Computed values

Within r2SCAN+U, Cs2UCl4F2 (P-1) is found to have a calculated band gap Eg of 2.2 eV.
Within hybrid DFT (HSE06), Li2Ni(PO4)F (Pnma) is found to have a calculated band gap Eg of 5.4 eV.
Within hybrid DFT (HSE06), Sr2AtO6H (P1) is found to have a calculated band gap Eg of 2.9 eV.
Fe6SnGe (P-6m2) was studied in DFT (r2SCAN), where its calculated band gap Eg equals 0.0 eV.
LiSr2AuO4 (P4/mmm) (+2% biaxial strain in (001), no Poisson relaxation) was studied in hybrid DFT (HSE06), where its calculated band gap Eg equals 3.0 eV.
Within TASK, BaSiV2O8 (P-3m1) is found to have a calculated band gap Eg of 3.6 eV.
Within DFT (r2SCAN), BiRhRuO6 (P42nm) is found to have a calculated band gap Eg of 0.0 eV.
Within DFT (r2SCAN), ScZrIn2 (P4/mmm) is found to have a calculated band gap Eg of 0.0 eV.
ZrRhNiCu (Pmmm) (+1.5% strain applied along the [001] axis) was studied in hybrid DFT (HSE06), where its calculated band gap Eg equals 0.0 eV.
Within hybrid DFT (HSE06), Ti2Ru (010) (Cmcm) (19.8-Å-thick slab) is found to have a calculated band gap Eg of 0.0 eV.
Within hybrid DFT (HSE06), K3Ce2MgS6 (C2/m) is found to have a calculated band gap Eg of 0.1 eV.
Within hybrid DFT (HSE06), Cu5V2O10 (P21/c) is found to have a calculated band gap Eg of 2.9 eV. Experimentally, Cu5V2O10 (P21/c) has a band gap of 2.03 eV (film, spectroscopic ellipsometry).